Simulation summary

When a (010) slab of Mn2B (Fddd, orthorhombic) (3.5 Å thick) is calculated with PET-OMat-S (machine-learned potential), the specific surface energy is 2.99 J/m².

When LaPdIn (P-62m, hexagonal) is calculated with r2SCAN, the Im ε_inter at ħω = 0.5 eV is 52, the Im ε_inter at ħω = 0.75 eV is 31, the Im ε_inter at ħω = 1 eV is 25, the Im ε_inter at ħω = 1.25 eV is 28, the Im ε_inter at ħω = 1.5 eV is 24 and the Im ε_inter at ħω = 2 eV is 20.

When AuScSnS3 (Pnma, orthorhombic) is calculated with r2SCAN, the electronic contribution to the dielectric constant is 11.3, the vibrational part of the static dielectric constant is 13.8, the refractive index is 3.37, the birefringence Δn is 0.192, the normal-incidence reflectance below the band gap is 0.294 and the high-frequency polarizability α∞ is 24.8 Å³ per formula unit.

When Sc3NiRu2 (Cmmm, orthorhombic) is calculated with r2SCAN, the scandium 3d density of states at the Fermi energy per eV per scandium atom is 0.37, the nickel 3d density of states at the Fermi energy per eV per nickel atom is 0.27 and the ruthenium 4d density of states at the Fermi energy per eV per ruthenium atom is 0.26.

When Ba2NiIrO6 (Fm-3m) (at 600 K) is calculated with r²SCAN+U, the lattice component of thermal conductivity (κl) is 3.3 W m⁻¹ K⁻¹, the lattice thermal conductivity κl in the absence of isotopic disorder is 3.3 W m⁻¹ K⁻¹, the lattice thermal conductivity of a polycrystal with 100 nm grains is 2.7 W m⁻¹ K⁻¹, the lattice heat diffusivity is 1.1 mm²/s, the isochoric volumetric heat capacity is 3.00 MJ/(m³ K) and the heat-capacity-weighted phonon–phonon linewidth in per cent of frequency is 3.9.

We ran r²SCAN+rVV10 on ZnAl2SnP4 (I-4) (temperature: 300) and found that its r2SCAN Boltzmann-transport lattice thermal conductivity κl along the best-conducting direction at 300 K is 30.90 W m⁻¹ K⁻¹, its r2SCAN-BTE orientationally averaged lattice thermal conductivity at 300 K in the isotopically pure limit is 32.05 W m⁻¹ K⁻¹, its relative weight of four-phonon processes in the scattering of heat-conducting phonons at 300 K (r2SCAN Boltzmann transport) is 6.3 %, its phonon MFP at 50% of cumulative κL at 300 K from the Boltzmann transport equation with r2SCAN is 784.8 nm, its r2SCAN-BTE κl ∥ a at 300 K is 30.80 W m⁻¹ K⁻¹ and its lattice contribution to the thermal conductivity along b at 300 K (Boltzmann transport, r2SCAN meta-GGA) is 30.80 W m⁻¹ K⁻¹.

We ran r2SCAN on Cs2UO4 (I4/mmm, tetragonal) and found that its rms vibrational amplitude of cesium along a single axis at T = 298 K is 0.118 angstrom, its rms vibrational amplitude of uranium along a single axis at T = 298 K is 0.073 angstrom and its rms vibrational amplitude of oxygen along a single axis at T = 298 K is 0.114 angstrom.

When BaGa4Se7 (Pc) is measured, a = 7.625, b = 6.511, c = 14.702 Å (X-ray diffraction, on the paper's own axes). We ran optB86b-vdW on BaGa4Se7 (Pc, monoclinic) and found that its a is 7.680 angstrom, its unit-cell parameter b is 6.554 angstrom, its cell length c is 14.747 angstrom and its angle between the a and c axes is 121.16 deg.

We ran r2SCAN on La2NiRh2Si3 (Amm2, orthorhombic) and found that its bulk modulus B is 127 GPa.

We ran r2SCAN on Sr3Ag2Al4 (C2/m, monoclinic) and found that its mean Bader atomic volume of strontium is 21.8 Å^3, its mean Bader atomic volume of silver is 34.8 Å^3 and its mean Bader atomic volume of aluminum is 26.9 Å^3.

We ran r²SCAN+rVV10 on Hf5Sn4 (P63/mcm) and found that its magnetization M is 0.00 μB per atom.

We ran r2SCAN on a (001) slab of NaMg4Ga (Pmma, orthorhombic) and found that its work function Φ is 2.87 eV.